Simulation summary

Ga4Ca3Si2, (110) film, ≈8-Å-thick layer with the outermost Ca substituted by Y, indices in the ordered crystal's lattice basis / MS0 / WF: 4.16 eV
Pu2MgCuO8 [Cmmm] / r²SCAN+U / largest spin magnetic moment in an atom-centered sphere: 1.95 μB
P-3m1 PtSe2(0001) on Fm-3m KH(110) / r²SCAN+rVV10 / d_min (film–substrate): 3.02 Å / interfacial dipole: 1.38 eV
LaSe2 [Immm], +2.25% biaxial strain in the (010) plane, other dimensions held / r2SCAN / lowest zone-center optical phonon frequency (negative if imaginary): -48.77 cm-1 / one-third of the trace of the high-frequency dielectric tensor: 6.315 / direction-averaged n(0): 2.513
Mg4Te3S [Pmm2] / DD-r²SCANH with spin-orbit coupling / theoretical band gap Eg: 3.29 eV
ZrCu2Se3 [C2/m] / r2SCAN / highest polar longitudinal optical phonon frequency: 281 cm-1
Ta3Lu2Ba6TlO18 [I4/m] / HSEsol / heat of formation: -3.12 eV/atom
Ru4TaHf5 [P4/mmm] / r2SCAN / Bader partial charge averaged over Hf sites: 1.42 e / Bader partial charge averaged over Ta sites: -0.75 e / Bader partial charge averaged over Ru sites: -1.59 e
RhPtSn2 [Pmc21] / r2SCAN / Fermi-level DOS projected onto Rh 4d orbitals (per eV per Rh atom): 0.22 / Fermi-level DOS projected onto Pt 5d orbitals (per eV per Pt atom): 0.13 / Fermi-level DOS projected onto Sn 5s orbitals (per eV per Sn atom): 0.043 / Fermi-level DOS projected onto Sn 5p orbitals (per eV per Sn atom): 0.22
V4Re3 [R-3m] / r2SCAN / theoretical band gap Eg: 0.00 eV
rhombohedral GaLaO3, at 1.5 GPa / HSE06 / unit cell dimension a: 5.518 Å / c: 13.29 Å / density ρ: 7.298 g/cm3 / average nearest-neighbor distance: 2.058 Å / minimum first-shell distance around Ga: 1.972 Å / maximum first-shell bond length around gallium: 1.972 Å [measured: GaLaO3 (high-temperature, LaAlO3 type, R-3c) at ambient pressure: a = 5.579, c = 13.54 Å (high-temperature phase, hexagonal axes); GaLaO3 (perovskite, Pnma) at ambient pressure: density = 7.208 g/cm³ (from unit-cell volume)]
Al2InP3 [Cc] / Boltzmann equation in r²SCAN / relative coherence contribution to the lattice thermal conductivity at 300 K (BTE, r2SCAN): 0.45 % / max/min LTC anisotropy at 300 K (DFT-r2SCAN + BTE): 1.21 / minimum principal component of κph(300 K) from the BTE at the r²SCAN level: 21.69 W/m-K / ⟨Γ/ω⟩ (phonon BTE, r2SCAN, 300 K): 0.48 % / κl,avg (300 K, phonon BTE, r2SCAN): 24.39 W/m-K
monazite-type LaAsO4 [P21/c] / r2SCAN / single-crystal elastic constant C11: 210 GPa / single-crystal elastic constant C12: 58.9 GPa / single-crystal elastic constant C13: 65.3 GPa / single-crystal elastic constant C22: 189 GPa / single-crystal elastic constant C23: 70.7 GPa / single-crystal elastic constant C33: 174 GPa
body-centered cubic Al, at 10 GPa / OFR2 / volume per atom: 14.6 Å^3/atom [measured: Al (Fm-3m) at ambient pressure: volume = 16.60 Å³/atom (diffraction)]
Ru2ZnSb [Fm-3m] / r2SCAN / bulk elastic modulus: 211 GPa
AsPO4 [Pnma], at 300 K / r²SCAN+rVV10 / phonon frequency at 50% of cumulative κ_lat (grain size 100 nm): 73 cm-1 / phonon frequency at 90% of cumulative κ_lat (grain size 100 nm): 302 cm-1